{"compound": "AgSbSe₃", "space_group": "No. 12", "method": "HSE06", "calculated band gap [eV]": 0.00}
{"compound": "Hf₄TaC₅(101̄1)", "space_group": "No. 166", "system": "a half-occupied layer of C termination above Hf, C, Hf, C and Ta", "method": "r2SCAN", "outer atoms move out from slab middle (C) [Å]": -0.14}
{"compound": "Mg5Ga4Al", "space_group": "P4/mmm", "method": "r2SCAN", "elastic constant (C11) [GPa]": 97.7, "elastic constant (C12) [GPa]": 31.4, "elastic constant (C13) [GPa]": 35.6, "elastic constant (C33) [GPa]": 109, "elastic constant (C44) [GPa]": 25.8, "elastic constant (C66) [GPa]": 35.2}
{"compound": "Ti₃Co₄Ga", "space_group": "No. 166", "method": "r2SCAN, from the Fermi surface", "mean plasma frequency [eV]": 2.38}
{"compound": "LaSF(001) (P4/nmm) deposited on KYS₂(0001) (R3̄m)", "method": "r2SCAN+rVV10 with HSE06 band edges", "valence offset (film less substrate) [eV]": -2.34, "conduction offset (film less substrate) [eV]": -3.24}
{"compound": "Ni(111)/MoO₂(010) stack", "method": "r2SCAN+rVV10", "remark": "this method failed its lab check", "work of separation [J/m²]": 1.88, "work of adhesion (at most twice the metal's surface energy) [J/m²]": 1.88, "contact angle [degrees]": 104}
{"compound": "Zn₂GeO₄ (zinc orthogermanate)", "space_group": "No. 148", "system": "at a temperature of 300 K", "method": "r2SCAN", "median free path (heat carriers) [nm]": 49, "median speed (heat carriers) [km/s]": 2.3, "median lifetime (heat carriers) [ps]": 15}
{"compound": "Sr₃MgAg₃", "space_group": "No. 12", "method": "r2SCAN", "resistivity times mean free path along worst axis [×10⁻¹⁶ Ω m²]": 33.5}
{"compound": "Co₆GaB₂", "space_group": "No. 71", "method": "r2SCAN + spin-orbit coupling", "spin magnetisation [T]": 0.99}
{"compound": "ordered ScMg₀.₅Zn₁.₅(103)", "space_group": "No. 123", "method": "r2SCAN", "work function [eV]": 3.93}
{"compound": "RbCO₂F", "space_group": "No. 11", "method": "r2SCAN shifted to the HSE06 gap", "refractive index at long wavelengths": 1.44, "electronic permittivity": 2.07, "refractive index at 589 nm": 1.45, "birefringence at long wavelengths": 0.166, "birefringence at 589 nm": 0.175, "Abbe number": 75}
{"compound": "Ni2ScTaO6", "space_group": "R3", "method": "r2SCAN+U", "mean electron mass [electron masses]": 4.90}
{"compound": "amorphous 52SiO₂–40SrO–8MgO (mol%)", "method": "r2SCAN with HSE06's shift", "remark": "a learned potential made the glass", "calculated Tauc gap [eV]": 6.072, "refractive index at 633 nm": 1.619}
{"compound": "Na₂HfGeSe₄", "space_group": "No. 10", "method": "r2SCAN + spin-orbit coupling", "r2SCAN gap with the coupling [eV]": 0.56}
{"compound": "Na₂LiHgF₆", "space_group": "No. 1", "method": "r2SCAN", "volume [Å³ per atom]": 13.0}
{"compound": "Sc3SnC", "space_group": "Pm-3m", "method": "r2SCAN", "electrons per atom (filled shells, C 2p)": 3.5, "band centre from the Fermi level (filled shells, C 2p) [eV]": -2.98}
{"compound": "InGaSb₂(001) (P4̄m2) [zincblende (100)] covered by Lu₂SiO₅(101̄) (C2/c)", "method": "r2SCAN+rVV10", "work of separation [J/m²]": 0.73, "shortest distance across [Å]": 2.28, "interface dipole [eV]": -0.46}
{"compound": "P63/mmc AuSn(10-10) on Fm-3m Ba2MgWO6(100)", "method": "r2SCAN+rVV10", "remark": "this method failed a lab check: work of separation", "work of separation [J/m²]": 0.80}
{"compound": "Ag₁.₈Cu₀.₂ZnSnS₄", "space_group": "No. 121", "system": "chemically disordered alloy", "method": "r2SCAN", "mean nearest neighbour distances (Ag–S) [Å]": 2.54, "mean nearest neighbour distances (Cu–S) [Å]": 2.33}
{"compound": "Pd₆AlBi", "space_group": "No. 123", "method": "r2SCAN", "elastic constant (C11) [GPa]": 213, "elastic constant (C12) [GPa]": 136, "elastic constant (C13) [GPa]": 133, "elastic constant (C33) [GPa]": 213, "elastic constant (C44) [GPa]": 65.8, "elastic constant (C66) [GPa]": 66.5}
{"compound": "Sc2O3", "space_group": "Ia-3", "system": "Sn migration by the vacancy mechanism, bixbyite, on Sc's site, paired with a vacancy of Sc, charge -2", "method": "HSE06", "migration barrier (in all three dimensions) [eV]": 2.84, "top of the highest hop in which the guest moves [eV]": 2.84}
{"compound": "Ba₂OTe", "space_group": "No. 63", "method": "r2SCAN+rVV10", "volume [Å³ per atom]": 33.1, "experiment": "Ba2OTe (P4/nmm): volume = 31.49 Å³/atom (200 K, diffraction)"}
{"compound": "CaZr₄Pd₅", "space_group": "No. 123", "method": "r2SCAN", "bulk modulus [GPa]": 107}
{"compound": "AgBi₃O₂(PO₄)₂", "space_group": "No. 1", "system": "holes", "method": "r2SCAN + spin-orbit coupling", "Seebeck coefficient at 900 K (doping 1e+18 per cm³) [μV/K]": 766, "Seebeck coefficient at 900 K (doping 1e+19 per cm³) [μV/K]": 567, "Seebeck coefficient at 900 K (doping 1e+20 per cm³) [μV/K]": 369, "Seebeck coefficient at 900 K (doping 1e+21 per cm³) [μV/K]": 166}